Simulation summary

formula & space group & case & observed & method & remark & result \\
\hline
tetragonal Sr$_{2}$Se & P4/nmm, tetragonal & - & - & PBE & - & density 3.52 g/cm³; energy above competing phases 72 meV/atom; cohesive energy 3.26 eV/atom; states at Fermi level 0.52 per eV per atom \\
H2CdO2 & P-3m1 & -1.6% biaxial strain in the (0001) plane & H2CdO2 (P-3m1): band gap = 4.45 eV (nanostructure, 40 nm, optical absorption) & r²SCAN0 & - & theoretical band gap 4.43 eV \\
monoclinic MoReCl$_{7}$ & P2$_{1}$/c, monoclinic & - & - & r²SCAN+U+rVV10 & - & density 4.02 g/cm³ \\
tetragonal TlFeCrF$_{6}$ & P4$_{2}$/mmc, tetragonal & - & - & r²SCAN+U & - & volume 14.5 Å³/atom \\
tetragonal Y$_{2}$Ni$_{2}$BeGe$_{2}$ & I4/mmm, tetragonal & - & - & r²SCAN+rVV10 & - & volume 16.7 Å³/atom \\
tetragonal Y$_{2}$MgSi$_{2}$ & P4/mbm, tetragonal & - & - & PBE & - & magnetic moment 0.00 μB/atom \\
rock-salt ZnO & - & - & bulk modulus = 202.5 GPa (powder, 300 K, high-pressure X-ray diffraction) & PET-OMAD-S (machine-learned potential) & - & bulk modulus 172 GPa \\
Cs4CoO2Te & Immm & - & - & r²SCAN+rVV10 & - & density 3.32 g/cm³; energy above competing phases 177 meV/atom; cohesive energy 3.20 eV/atom \\
cubic ordered Hf$_{0.5}$Zr$_{0.5}$Co & Fm$\bar{3}$m, cubic & - & - & PBEsol & - & formation energy -0.34 eV/atom \\
monoclinic Ir$_{2}$P$_{2}$SeS & P2$_{1}$, monoclinic & - & - & HSE06 & - & theoretical band gap 2.39 eV \\
tetragonal PtPb$_{4}$ & P4/mcc, tetragonal & - & - & r²SCAN+rVV10 & - & density 12.31 g/cm³; cohesive energy 3.83 eV/atom; states at Fermi level 0.451 per eV per atom \\
Pt/Rh(111) under +0.5% strain at 250 °C and 10000 Pa & - & - & - & PBE & - & lowest exchange energy with the second layer 0.29 eV; barrier of O + H 0.78 eV; barrier of OH + H 0.20 eV; log10 of the cleaning time in seconds -4.86 \\
monoclinic HfSSe & P2$_{1}$/m, monoclinic & two-dimensional structure, 1 layer & - & PBE+D3(BJ) & - & theoretical smallest direct gap 0.803 eV \\
tetragonal BaCl$_{2}$ & P4/nmm, tetragonal & - & - & HSE06 & - & theoretical least direct gap 5.81 eV \\
SnMoSiO7 & P1 & - & - & r²SCANh & - & theoretical least direct gap 3.91 eV; theoretical band gap with spin-orbit coupling 3.88 eV; density 4.75 g/cm³; energy above competing phases 87 meV/atom \\
rock-salt InP & Fm-3m & - & - & PBEsol & doubtful & mean Fermi velocity 7.485 10⁵ m/s \\
tetragonal ClEuO4Sb2 & P4/mmm, tetragonal & - & - & r²SCAN+rVV10 & - & density 6.54 g/cm³; energy above competing phases -4 meV/atom; cohesive energy 4.64 eV/atom \\
2H-LiTaSe$_{2}$ & - & - & - & r²SCAN, of the electrons alone, at long wavelengths & - & refractive index 3.458; birefringence 1.110 \\
tetragonal UNiGa$_{5}$ & P4/mmm, tetragonal & - & - & r2SCAN & - & largest atomic moment 2.15 μB; magnetisation 0.00 T; size of the spin polarisation at Fermi level 0.0 %; lead of parallel spins over the best other order -117 meV per magnetic atom \\
orthorhombic NaSnI$_{3}$ & Imm2, orthorhombic & gap: HSE06 & - & the Bethe-Salpeter equation (on r²SCAN's bands) & - & height of the first bright exciton above the lowest singlet 0.000 meV \\
KCu2VS4 & Ama2 & temperature: 300 & - & r2SCAN & - & share of the heat-carrying phonons' scattering that is by four-phonon collisions at 300 K by the Boltzmann equation in r2SCAN 37 %; free path beyond which half of the heat is carried at 300 K by the Boltzmann equation in r2SCAN 4.1 nm \\
α-quartz SiO$_{2}$ & - & - & volume = 12.57 Å³/atom (diffraction) & Tersoff (force field) & - & volume 13.7 Å³/atom \\
hexagonal PuNiAl & P$\bar{6}$2m, hexagonal & - & - & r2SCAN & - & largest atomic moment 4.67 μB; magnetisation 0.00 T; size of the spin polarisation at Fermi level 0.0 %; lead of parallel spins over the best other order -81 meV per magnetic atom \\
Li5Sn & P6/mmm & - & - & PBE & - & magnetic moment 0.00 μB/atom \\
orthorhombic CsCu$_{2}$I$_{3}$ & Cmcm, orthorhombic & - & - & r²SCAN+rVV10 & - & formation energy -0.73 eV/atom \\
rhombohedral LiDyS$_{2}$ & R$\bar{3}$m, rhombohedral & - & - & r²SCAN+rVV10 & - & density 4.79 g/cm³ \\
BiInSe & R-3m & - & - & r2SCAN & - & formation energy -0.42 eV/atom \\
tetragonal Ti$_{4}$Mo$_{2}$CoGe & P4/mmm, tetragonal & - & - & a learned potential, which relaxed it where DFT didn't & - & volume, as a learned potential alone relaxes it 14.84 Å³ per atom; formation energy, as a learned potential alone relaxes it -0.282 eV per atom; energy above rivals, as a learned potential alone relaxes it 80 meV per atom \\
monoclinic CaFeF$_{5}$ & C2/c, monoclinic & - & - & PBE & - & theoretical least direct gap 1.29 eV \\
rhombohedral BeZnSTe & R3m, rhombohedral & - & - & PBEsol & - & lowest optical phonon at the zone centre (negative if imaginary) 82.39 cm⁻¹ \\
monoclinic P4Si2SrYb & C2, monoclinic & - & - & r²SCAN+rVV10 & - & density 4.20 g/cm³; cohesive energy 4.30 eV/atom \\
tetragonal TaO(PO$_{4}$) & - & - & - & r2SCAN & - & formation energy -2.79 eV/atom \\